Computed values

Na6Li4Cr5F24 (I41/a, no. 88) by r2SCAN+U -> density 3.34 g cm⁻³, E_hull (compound itself excluded from the hull) 25 meV per atom
full-Heusler Fe2TiGe by DFT (r2SCAN) -> density 8.18 g cm⁻³, cohesive energy of the solid 4.76 eV per atom
ordered Ga0.5Al0.5N (P3m1, no. 156) by DFT-PBEsol -> minimum optical phonon frequency ω_min at the Γ point (imaginary modes negative) 116.1 cm^-1, lattice thermal conductivity at 300 K, averaged over x, y and z 137.5 W/m-K, in-plane (⊥ c) lattice thermal conductivity at 300 K 165.9 W/m-K, phonon thermal conductivity along the c-axis at 300 K 80.53 W/m-K, mean phonon thermal conductivity κ_ph at 300 K, excluding phonon-isotope scattering 147.1 W/m-K
SiO2: α-quartz with 1 Ge and 3 O added, and 1 Si removed, structure af07ec by DFT (r2SCAN) -> energy relative to the starting structure -1.07 eV
B2S2O9 (C2) by r2SCAN+rVV10 -> formation enthalpy -1.78 eV per atom
K3V(O2)4 (I-42m) by r2SCAN, of the electrons alone, at long wavelengths -> refr. index 1.674, refractive index anisotropy (Δn) 0.033
rosiaite-type CaSb2O6 by DFT-PBE -> volume 13.9 Å3/atom; vs lab value: volume 13.27 Å³/atom (294 K, diffraction)
SrIrO3 on AO-ended BaZrO3 at −1.5% strain by PBE -> work per unit area to separate the interface into two free surfaces 2.96 J/m2